DFT results

Experiment gives Lu (P63/mmc) at ambient pressure a resistivity of 76.6 μΩ cm (in the basal plane, 295 K, handbook value), a resistivity of 34.7 μΩ cm (single crystal, along c, 298 K) and an electron–phonon coupling constant of 0.31.
Q: What does r2SCAN meta-GGA give for Lu in P63/mmc (at 2 GPa)?
A: The lowest ω_opt(Γ) (< 0 if imaginary) is 70.90 cm^-1, the ab-plane electron-phonon resistivity at 300 K is 68.48 μΩ cm, the ρc (phonon-limited, 300 K) is 29.98 μΩ cm, the electron-phonon coupling constant λ is 0.685 and the electron mean free path at 300 K is 2.303 nm.

Task: estimate the r2SCAN+rVV10 result for K3NaBaSb2 in R3m.
Answer: atomic volume 38 Å³/atom